formula, symmetry, case, theory, remark, result, expt.
KYCl2Br2, R3m, -, PET-OMat-S (machine-learned potential), -, volume 32 Å³ per atom, -
Ba2AlSbS5, Pnma, -, HSEsol, -, theoretical min. direct gap 3.43 eV; theoretical band gap with SOC 3.15 eV; density 4.09 g cm⁻³; formation energy with respect to competing phases -27 meV per atom, "band gap = 2.57 eV (powder, 295 K, diffuse reflectance)"
La2AuTe, Cmcm, -, r2SCAN+rVV10, -, wavelength of the reflectance dip 450 nm; minimum reflectance of the dip 22 %, -
MgZrIrIn, F-43m, -, r2SCAN, -, lowest Γ-point phonon frequency excluding acoustic modes (imaginary reported as negative) 127.4 cm^-1; direction-averaged optical dielectric constant 18.59; mean long-wavelength refractive index 4.312; optical birefringence (extraordinary minus ordinary) 0.000, -
PbTcO4, P21/c, -, r2SCAN, -, theoretical band gap with SOC 0.00 eV, -
Bi2(SO4)3, R-3, conduction-band electrons, HSE06 with spin–orbit coupling, -, Seebeck coefficient S at T = 300 K and doping concentration 1e+18 cm⁻³ -656 uV/K; Seebeck coefficient S at T = 300 K and doping concentration 1e+19 cm⁻³ -458 uV/K; Seebeck coefficient S at T = 300 K and doping concentration 1e+20 cm⁻³ -260 uV/K; Seebeck coefficient S at T = 300 K and doping concentration 1e+21 cm⁻³ -64 uV/K, -
Na2Cd2OsO6, C2/m, -, r2SCAN, -, electron effective mass for density of states calculations 2.2 m_e; effective density of states at the conduction band edge at 300 K 8.3e+19 per cm³; energy of the next same-spin conduction band above the lowest conduction band 0.63 eV; hole mass 1.0 m_e; effective hole mass for density of states calculations 4.6 m_e; VB effective density of states at 300 K 2.5e+20 per cm³, -
Pnma GeSe(100) on R-3m NaYS2(0001), -, -, r2SCAN+rVV10, -, work per unit area to separate the interface into two free surfaces 0.341 J m-2; minimum distance across the interface d_min 2.80 Å; interface dipole potential 0.866 eV, -
ZrV6Sn4, R-3m, -, r2SCAN, -, density of states at the Fermi level with spin-orbit coupling 0.44 per eV per atom, -
ThRu2B2, Fddd, -, r2SCAN, -, rigidity modulus 60 GPa; elastic modulus 164 GPa, -
CaIrSn, P4/nmm, -, r2SCAN+rVV10, -, DOS at E_F 0.46 per eV per atom, -
ordered BaAgSb0.5P0.5, P-6m2, -, r2SCAN+rVV10, -, rigidity modulus 31.5 GPa; elastic modulus 78.3 GPa; Poisson's ratio 0.25; density 6.24 g cm⁻³; bulk modulus under hydrostatic loading 49.1 GPa; universal anisotropy index A^U 0.21, -
BiTi2O5, C2/m, -, r2SCAN+U+rVV10, -, volume 13 Å³ per atom, -
Sc11Nb3O24, P1, holes, HSE06 with spin–orbit coupling, -, Seebeck coefficient S at T = 300 K and doping concentration 1e+18 cm⁻³ 659 uV/K; Seebeck coefficient S at T = 300 K and doping concentration 1e+19 cm⁻³ 462 uV/K; Seebeck coefficient S at T = 300 K and doping concentration 1e+20 cm⁻³ 274 uV/K; Seebeck coefficient S at T = 300 K and doping concentration 1e+21 cm⁻³ 122 uV/K, -
Zr2V3Ni, P6_3/mmc, -, r2SCAN, -, ΔE_f -0.1 eV atom⁻¹, -
K2AuBr2Cl2, Cmmm, -1.5% biaxial strain in the (001) plane, r2SCAN+D4+SOC, -, DOS near E_F (about ±0.2 eV) 0.428 states/eV per atom; E_strain 1.625 meV per atom; average in-plane stress (σ_xx + σ_yy)/2 (tensile > 0) -0.604 GPa, -
PbZn2F6, P-31m, -, r2SCAN shifted to the HSE06 gap, -, "direct absorption edge (α = 1 μm⁻¹) 6.16 eV; theoretical E_onset − E_g 0.48 eV; direct absorption edge (α = 10 μm⁻¹) 6.41 eV; 589 nm absorption coefficient due to k-conserving transitions 0.00 per μm; ideal solar cell efficiency η (thickness L = 0.5 μm, direct absorption) 0.0 %", -
BaSrAgAu, F-43m, -, r2SCAN, -, "Ba 5p electron count per atom (filled states) 6.0; barium 5p band centre (filled states only, Fermi level at zero) -14.06 eV; Ag 4d electron count per atom (filled states) 9.9; silver 4d band centre (filled states only, Fermi level at zero) -5.00 eV; Au 5d electron count per atom (filled states) 9.9; gold 5d band centre (filled states only, Fermi level at zero) -4.44 eV", -
Sc5Te6, P-3m1, -, r2SCAN+rVV10, -, ΔE_f -1.4 eV atom⁻¹, -
Cu11Mg4O15, Pm, -, r2SCAN, -, linear pressure coefficient of E_g -13.6 meV/GPa; theoretical band gap volume deformation potential 1.32 eV; theoretical direct-gap volume deformation potential a_V 1.70 eV; logarithmic volume derivative of the magnetic moment 0.15; bulk modulus under hydrostatic loading 96.6 GPa, -
CsLi2LaI6, R-3, -, HSE06, -, theoretical min. direct gap 4.57 eV; theoretical band gap with SOC 3.97 eV; theoretical lowest direct bandgap including spin-orbit interaction 4.20 eV, -
EuMg2FeH8, P-3m1, -, r2SCAN, -, magnetization 0.74 T; DOS spin polarization at E_F 99 %, -
Cu3Si2, R-3m, -, WC, -, DOS near E_F (about ±0.2 eV) 0.267 states/eV per atom, -
monoclinic RbTaO3, -, O interstitial, r2SCAN with HSE06 band edges, -, number of unpaired electrons in the +2 charge state 0.00; number of unpaired electrons in the +1 charge state 1; number of unpaired electrons in the 0 charge state 0.00; number of unpaired electrons in the -2 charge state 0.00, -
Rb3InBr4, I4/mmm, -, r2SCAN+rVV10, -, band center ε_4p − E_VBM of occupied Br states -2.27 eV, -
ordered Ag3Ta0.5Nb0.5S4, P-4m2, -, r2SCAN, -, r2SCAN-calculated gap in the absence of spin-orbit effects 1.91 eV, -
Zr3Lu on amorphous HfO2, -, -, r2SCAN, a learned potential made the glass; this method failed a lab check: effective work function on HfO₂, gate electrode EWF 3.335 eV, -
TaCrP, Pnma, -, r2SCAN, -, relative change in cell parameter a (%) for a relative volume change of 1% 0.33; percent change in lattice parameter b per 1% change in volume 0.30; percent change in lattice parameter c per 1% change in volume 0.37, -
tetragonal BiOCl(001)/cubic BaS(100), -, -, r2SCAN+rVV10, -, work per unit area to separate the interface into two free surfaces 0.285 J m-2; minimum distance across the interface d_min 3.25 Å; interface dipole potential 0.655 eV, -
WNi2, Immm, -, r2SCAN, -, volume 12 Å³ per atom, -
ordered Mg1.5Cd0.5Ag, P4/mmm, -, LDA, doubtful: it includes the strain energy of another functional's geometry, ΔE_f -0.2 eV atom⁻¹, -
CuHg2GaSe4, I-4, temperature: 300, Boltzmann equation in r2SCAN+rVV10, -, "average relative linewidth ⟨Γ/ω⟩ at 300 K from the r2SCAN phonon Boltzmann equation 5.20 %; off-diagonal fraction κ_OD/κ_L at 300 K (BTE, r2SCAN) 12.00 %", -